Task: estimate the HISS result for a neutral Sc vacancy (12-fold site) in Y2Sc2O (P4/mmm) (30-atom cell).
Answer: DOS near E_F (about ±0.4 eV) 0.726 states/eV per atom

Q: What does revTPSS give for Al₅InP₂As₄ (P3m1)?
A: The heat of formation is -0.42 eV/atom.

Task: estimate the r²SCAN+rVV10 with HSE06 band edges result for the H interstitial (Hᵢ) in iodine trichloride (P2₁/c).
Answer: no. of unpaired electrons for defect charge +1 0.00, no. of unpaired electrons for defect charge 0 1 and no. of unpaired electrons for defect charge -1 0.00

Q: What does r²SCAN+U give for VPO₄·H₂O (C2/c)?
A: The Curie temperature is 8.1 K, the T_MFA is 11 K, the Θ_CW is 11 K, the magnon band width is 5.8 meV, the quadratic spin-wave dispersion coefficient is 10 meV Å² and the exchange stiffness coefficient is 0.10 pJ/m.

Q: What does PBEsol give for Mg₂BeP₂ (P3m1)?
A: The volume per atom is 17.5 Å3/atom.

Q: What does r²SCAN+rVV10 with HSE06 band edges give for I-42d ZnSnSb2(100) on I-42d CdSnAs2(100), fit 3 (remark: not checked against measurements)?
A: The valence band offset (ZnSnSb₂ relative to CdSnAs₂) is 0.52 eV and the conduction band offset (ZnSnSb₂ relative to CdSnAs₂) is 0.69 eV.

Task: estimate the r²SCAN result for CePa₉O₂₀ (P1̄).
Answer: Ce 5d contribution to N(E_F) in states per eV per Ce atom 0.044, Ce 4f contribution to N(E_F) in states per eV per Ce atom 0.16, Pa 6d contribution to N(E_F) in states per eV per Pa atom 0.027, Pa 5f contribution to N(E_F) in states per eV per Pa atom 0.46 and O 2p contribution to N(E_F) in states per eV per O atom 0.010

Task: estimate the r²SCAN+rVV10 result for BaCaBiI (R3̄m).
Answer: theoretical E_g (monolayer) 2.08 eV, theoretical lowest single-layer direct bandgap 2.18 eV and theoretical SOC-included band gap E_g of the monolayer 1.63 eV

Q: What does r²SCAN+rVV10 with HSE06 band edges give for a ScSb (100)/CaH₂ (001) Schottky contact (remark: this method failed a lab check: a barrier's change between two metals on one substrate)?
A: The Schottky barrier to the conduction band is 1.58 eV and the Schottky barrier to the valence band is 2.55 eV.

Q: What does r²SCAN+U give for strontium hexahydroxocuprate(II) (P2₁/c)?
A: The average on-site plus induced spin moment μ_s per Cu is 1 μB.

Q: What does r²SCAN give for CaSnS3 (R-3)?
A: The elastic stiffness C15 is 8.8 GPa.

Task: estimate the r²SCAN result for Sc₄₆Ta₁₅Ag₄₇ (Fm3̄m).
Answer: heat of formation -0.14 eV/atom

Q: What does r²SCAN+U give for FeIn(AsO4)2 (I-4m2)?
A: The electric field gradient V_zz at Fe is 0.54 ×10²¹ V/m², the asymmetry parameter η of the Fe EFG tensor is 0.02, the electric field gradient V_zz at In is 4.73 ×10²¹ V/m², the asymmetry parameter η of the In EFG tensor is 0.00, the magnitude of C_Q(In) is 88.4 MHz and the highest NQR transition frequency for In is 14.7 MHz.

Task: estimate the r²SCAN result for TiIrBi (F4̄3m).
Answer: E_hull 77 meV per atom, cohesive energy E_c 5.26 eV/atom, volumetric mass density 12.12 g/cc and spin-orbit-corrected formation energy per atom -0.496 eV/atom

Q: What does PBEsol give for ScZrV2P2 (I4mm)?
A: The lowest zone-centre optic mode frequency (negative when imaginary) is 174.8 cm^-1.

Q: What does r²SCAN give for Mg₂Ni₂₁B₆ (Fm3̄m)?
A: The DOS at the Fermi level is 0.58 per eV per atom.

Q: What does LDA give for Sc₂ZrTaN₄ (P2/m) (+1.5% axial strain in the [001] direction)?
A: The theoretical E_g is 0.00 eV.

Q: What does r²SCAN+rVV10 give for BaVSe3 (P21/m)?
A: The DOS effective mass m_d* of the conduction band is 1.2 m_e, the electron effective density of states (Nc) at 300 K is 3.5e+19 per cm³, the separation between the lowest conduction band and the next one of the same spin is 0.16 eV, the separation between the spin-up and spin-down conduction band minima is 0.49 eV, the hole effective mass m_p* is 8.3 m_e and the hole density-of-states effective mass is 12 m_e.

Q: What does r²SCAN give for Ruddlesden-Popper Ba2ZrO4 (I4/mmm)?
A: The energy offset between the first and second valence bands is 0.27 eV.

Task: estimate the r²SCAN result for FrSb(AsO₄)₂ (P3̄).
Answer: volume per atom 17.5 Å3/atom

Q: What does r²SCAN give for Pt₅GeSb (P4/mmm)?
A: The ρλ along the worst axis is 16.3 ×10⁻¹⁶ Ω m².

Q: What does r²SCAN with HSE06 band edges give for a N antisite on the F site (NF) in Ba₂BN₂F (Pnma)?
A: The zero-phonon energy for hole capture at a centre of charge -2 is 2.22 eV, the structural relaxation energy after a defect of charge -2 captures a hole is 0.77 eV, the avg. phonon energy (h⁺ capture at q = -2) is 34 meV, the lower bound on the electron–phonon coupling strength (Huang–Rhys S) for hole capture at defect charge -2 is 22.9, the classical energy barrier for hole capture by multiphonon emission at charge -2 is 0.68 eV and the emission maximum assuming radiative hole capture by a center of charge -2 is 1.45 eV.

When unstrained ZnS (F-43m) is measured, the highest zone-centre phonon is 277 cm⁻¹ (Raman scattering at room temperature).
Task: estimate the PBEsol result for 15R-zinc sulfide (-3% axial strain in the [11̄00] direction) (remark: without LO-TO splitting).
Answer: ω_max(Γ) 342 cm^-1

Task: estimate the r²SCAN+rVV10 result for NdCl₃·6H₂O (P2/c).
Answer: elastic stiffness C46 0.7 GPa

Q: What does r²SCAN0 give for C20H20S2 (P-1) (at 1 GPa)?
A: The theoretical E_g is 4.18 eV.

Task: estimate the PBEsol result for ScPt₂Ge (Cmcm).
Answer: volumetric mass density 12.91 g/cc and density of states at the Fermi energy 0.30 per eV per atom

Task: estimate the HSE06 result for TaFe₄Pd (F4̄3m).
Answer: DOS near E_F (about ±0.2 eV) 0.577 states/eV per atom, spin polarisation near the Fermi level -22.42 % and maximum site-projected spin moment 3.006 μB

Q: What does r²SCAN give for Rh₂Pd₂Pt₃ (C2/m)?
A: The shortest Rh–Pt distance is 2.71 angstrom, the shortest Rh–Pd distance is 2.73 angstrom and the shortest Pd–Pt distance is 2.75 angstrom.

Task: estimate the HSE06 result for Nb₃Co₄Ge₄ (Immm) (fixed Hf₃Co₄Ge₄ cell).
Answer: DOS near E_F (about ±0.4 eV) 0.413 states/eV per atom

Task: estimate the r²SCAN result for BaAuSeF (Cmme) (at 300 K).
Answer: third- to second-order force ratio F_3/F_2 in percent at classical thermal displacements 25, percentage of the inverse lifetime of heat-carrying phonons due to four-phonon collisions 20 and coherence contribution to lattice thermal conductivity in percent 8

Task: estimate the r²SCAN+rVV10 with HSE06 band edges result for monolayer WS₂ stacked on monolayer W₀.₇₅Mo₀.₂₅Te₂ (remark: this method failed a lab check: barrier for holes).
Answer: valence band offset (W0.75Mo0.25Te2 relative to WS2) 0.995 eV

Q: What does r²SCAN+U give for Fe₈O₉ (P1̄)?
A: The ratio of bulk to shear moduli (K/G) is 2.31, the longitudinal wave velocity is 6.72 km s⁻¹, the speed of sound (transverse waves) is 3.52 km s⁻¹, the average speed of sound is 3.94 km s⁻¹, the Debye temperature T_D is 535 K and the minimum lattice thermal conductivity is 1.6 W/(m·K).